Within an estimate of Ce³⁺'s light (r²SCAN+U ΔSCF and a learned potential's force constants), calcium-ferrite-type CaGa2O4 is found to have an estimated Stokes shift of Ce³⁺ of 0.46 eV and an estimated width of each of Ce³⁺'s two emission bands at 300 K of 274 meV.

Ag1 Cu1 F5 Na1 [#15] was studied in r²SCAN shifted to the HSE06 gap, where its refractive index at 589 nm (along b) equals 0.11, its refractive index at 589 nm (at 45° from c) equals 1.11 and its refractive index at 589 nm (at 31° from a) equals 1.36.

Fe1 Ru5 V4 [#123] was studied in DFT (r2SCAN), where its elastic constant (C11) equals 374 GPa, its elastic constant (C12) equals 191 GPa, its elastic constant (C13) equals 179 GPa, its elastic constant (C33) equals 372 GPa, its elastic constant (C44) equals 105 GPa and its elastic constant (C66) equals 114 GPa.

C8H3F2NO [#19] was studied in hybrid DFT (HSE06), where its calculated least direct gap equals 3.80 eV and its calculated band gap with spin-orbit coupling equals 3.80 eV.

Ba1 Co1 In1 O4 [#1] was studied in r²SCAN+U, where its calculated least direct gap equals 1.14 eV.

Mg1 Mn3 O12 Y4 [#2] was studied in r²SCAN+U shifted to the HSE06 gap, where its refractive index at long wavelengths equals 2.31, its electronic permittivity equals 5.35, its refractive index at 589 nm equals 2.68, its birefringence at long wavelengths equals 0.141, its birefringence at 589 nm equals 0.440 and its onset of direct absorption at 1 per μm equals 1.93 eV.

C14H15FN2O2S [#2] was studied in r²SCAN+rVV10, where its field gradient Vzz (S) equals 21.0 ×10²¹ V/m², its field gradient's asymmetry (S) equals 0.55, its quadrupole coupling size (S) equals 35.3 MHz, its highest NQR line (S) equals 18.5 MHz, its field gradient Vzz (F) equals 27.1 ×10²¹ V/m² and its field gradient's asymmetry (F) equals 0.17.

Within DFT (r2SCAN), Ag2Ga2Sn [C2/m] is found to have a states at the Fermi level per eV per atom of its element (Ag 4d) of 0.059, a states at the Fermi level per eV per atom of its element (Ga 4s) of 0.12, a states at the Fermi level per eV per atom of its element (Ga 4p) of 0.28, a states at the Fermi level per eV per atom of its element (Sn 5s) of 0.080 and a states at the Fermi level per eV per atom of its element (Sn 5p) of 0.37.

Ba1 Co3 H2 O10 V2 [#166] was studied in r²SCAN+U, where its largest spin moment within a sphere equals 2.54 μB.

Ga4 S3 Se1 [#8] was studied in HSE06+D3(BJ), where its lowest optical phonon at the zone centre (negative if imaginary) equals 70.08 cm⁻¹.

Cr2 Fe1 V3 [#123] was studied in DFT (r2SCAN), where its resistivity times mean free path along worst axis equals 15.2 ×10⁻¹⁶ Ω m² and its spin polarisation of current equals -33 %.

Within DFT (r2SCAN), Sc2Ru5B2Sb [P4/mbm] is found to have a wavelength (dip in reflectance) of 630 nm and a reflectance (dip in reflectance) of 42 %.

C1 Mg1 Ta2 [#160] was studied in MACE-MPA-0 (machine-learned potential), where its lowest optical phonon at the zone centre (negative if imaginary) equals 105.8 cm⁻¹.

Ca2TiWO6 [P21/c] was studied in r²SCAN+U, where its volume equals 11.6 Å³/atom.

Chromium replacing copper in cubic Cu3N (Cr doping level: 8.33%) was studied in SCAN, where its net spin moment of the cell equals 4.952 μB.

Within DFT (r2SCAN), Ba9 N2 Pb3 [#164] is found to have a field gradient Vzz (N) of 0.08 ×10²¹ V/m², a field gradient's asymmetry (N) of 0.00, a quadrupole coupling size (N) of 0.037 MHz and a highest NQR line (N) of 0.028 MHz.

Ge1 Rb1 Se4 Sm1 [#19] was studied in r²SCAN+rVV10 shifted to the HSE06 gap, where its refractive index at 589 nm (along a) equals 2.61, its refractive index at 589 nm (along b) equals 2.59 and its refractive index at 589 nm (along c) equals 2.44.

Holes in Ho2O2(CN2) [P-3m1] was studied in r²SCAN+SOC, where its highest power factor over relaxation time (300 K) equals 17 ×10¹⁰ W/(m K² s), its highest power factor over relaxation time (600 K) equals 37 ×10¹⁰ W/(m K² s) and its highest power factor over relaxation time (900 K) equals 52 ×10¹⁰ W/(m K² s).

CrNb2O6 [P42/mnm] was studied in r²SCAN+U, where its rms displacement along one axis at 0 K (Cr) equals 0.036 Å, its rms displacement along one axis at 0 K (Nb) equals 0.034 Å and its rms displacement along one axis at 0 K (O) equals 0.054 Å.

Within TASK, Ge1 Si2 [#74] (uniaxial [010] strain of -0.5%) is found to have a calculated smallest direct gap of 1.519 eV.

Within DFT (r2SCAN), Ag4 Sc1 Sn1 [#191] is found to have a field gradient Vzz (Sn) of -30.1 ×10²¹ V/m² and a field gradient's asymmetry (Sn) of 0.00.

A 2D sheet of Si1 Te1 [#36] (1 monolayer) was studied in optPBE-vdW, where its cleavage energy equals 0.31 J/m2.

O5 Pb1 W1 [#8] was studied in DFT-PBEsol, where its volume equals 15.1 Å³/atom.

Fe1 Ir6 Mn5 [#65] was studied in DFT (r2SCAN), where its net magnetic moment equals 0.00 μB/atom.

As1 Se2 Te3 Y6 [#12] was studied in r²SCAN+rVV10, where its states at the Fermi level per eV per atom of its element (Y 4d) equals 0.61, its states at the Fermi level per eV per atom of its element (As 4s) equals 0.005, its states at the Fermi level per eV per atom of its element (As 4p) equals 0.049, its states at the Fermi level per eV per atom of its element (Te 5s) equals 0.005, its states at the Fermi level per eV per atom of its element (Te 5p) equals 0.073 and its states at the Fermi level per eV per atom of its element (Se 4p) equals 0.042.

glassy In25.9Zn12.6Ge3.3O58.2 was studied in DFT (r2SCAN) (remark: a learned potential made the glass), where its static dielectric constant equals 14.7.

In1 Rh5 Sc2 [#55] was studied in DFT (r2SCAN), where its interband ε2 (3 eV) equals 18 and its interband ε2 (5 eV) equals 8.1.

Within DFT (r2SCAN), Fe2 K1 S3 [#63] is found to have a largest atomic moment of 3.07 μB and a magnetisation of 0.00 T.

O on Se's site in In2Se3 [Imm2] (site 4d at 0 0.35 0.21) was studied in r²SCAN+rVV10 with HSE06 band edges, where its transition level above valence band (+1/0) equals 0.18 eV and its transition level below conduction band (+1/0) equals 0.95 eV.

Cl6 Co1 Ir1 K1 [#5] was studied in r²SCAN+U+rVV10, where its electrons per atom (filled shells, K 3p) equals 6.0, its band centre from the valence band top (filled shells, K 3p) equals -12.71 eV, its electrons per atom (filled shells, Co 3d) equals 7.2, its band centre from the valence band top (filled shells, Co 3d) equals -3.77 eV, its electrons per atom (filled shells, Ir 5d) equals 7.4 and its band centre from the valence band top (filled shells, Ir 5d) equals -2.15 eV.

Cd4BeSe5 [I-4] was studied in DD-r²SCANH with spin-orbit coupling, where its excess of the least direct gap over the band gap by DD-r2SCANH equals 0.00 eV.

Within hybrid DFT (HSE06), an arsenic-on-tellurium antisite in Ag1 Al3 As2 Te2 [#115] is found to have a transition level above valence band (0/-1) of 0.75 eV and a transition level below conduction band (0/-1) of 0.78 eV.